Crystal  Space group  Case  Theory  Volume [Å³/atom]  lab value
BiK3As6Se12  No. 147  +2% axial strain in the [1-100] direction  r2SCAN  30.4  -
Sn2Fe2NbTaLi2  No. 31  2/2 SL  PBEsol  14.1  -
Ag5Pd2Sr4  No. 10  -  r2SCAN  25.8  -
GaFe2Mn4Ge  No. 47  -  PBEsol  11.6  -
Bi2Pb2Ba  No. 166  -  r2SCAN  38.9  -
CsGe  No. 142  -  r2SCAN  39.0  CsGe (P-43n): volume 39.77 Å³/atom (296 K, diffraction)
ZnS  No. 156  -  MACE-MPA-0 (machine-learned potential)  20.2  ZnS (P63mc): volume 19.81 Å³/atom (diffraction)
HgS0.371Te0.629  No. 216  configurationally random alloy  r2SCAN+rVV10  31.0  -
Ti2P  No. 139  -  r2SCAN  14.7  Ti2P (P-62m): volume 14.75 Å³/atom (diffraction)
CrF5  No. 4  -  r2SCAN+U+rVV10  12.7  -
Rh3Ni3Ta2  No. 38  -  r2SCAN  13.3  -
C12H12Br4N2O4  No. 15  -  r2SCAN+rVV10  11.3  -
KP7  No. 57  -  r2SCAN+rVV10  23.7  -
Y2CaS3  No. 164  -  r2SCAN  21.7  -
PtRuV2  No. 47  3/3 SL  PBEsol  13.5  -
Ir7Rh3  No. 12  -  r2SCAN  14.1  -
CoCaSi  No. 129  -  PET-OMat-S (machine-learned potential)  19.7  -
In3CuO  P4/mbm  -  r2SCAN+D3(BJ)  18.9  -
ZnAu2Mg3  No. 65  -  r2SCAN  17.4  -
Tl5Br2Cl3  No. 12  -  r2SCAN+rVV10  33.3  -
GaCu2Ge  No. 164  -  r2SCAN  15.3  -
In2ZnS4  No. 160  -  r2SCAN+rVV10  22.7  volume 22.90 Å³/atom (diffraction)
IrBa2O4  No. 139  under biaxial strain of +2% in the (001) plane  MS-B86bl  16.0  -
W3Ti  P4/mmm  -  TM  15.8  -
C24H12Cl4N4O2S8  No. 2  1.5 GPa  rVV10  11.8  C24H12Cl4N4O2S8 (P-1) at ambient pressure: volume 13.26 Å³/atom (293 K, diffraction)
Sc8Fe3RuPd4  I4/mmm  +0.5% uniaxial strain along [001]  PET-OMat-S (machine-learned potential)  16.8  -
CuPCl  No. 166  -  r2SCAN+rVV10  18.6  -
Hg5Cd3S6Se2  No. 156  -  PET-OMat-S (machine-learned potential)  27.6  -
SrCaSb4  P-1  -1% biaxial strain in the (001) plane  r2SCAN+rVV10  30.0  -
Bi2AsTe  No. 166  -  LDA  29.2  -
Ba3GaO5  I4/mcm  -  r2SCAN  17.2  -
ZrTe3Se  No. 40  -  PBEsol  28.5  -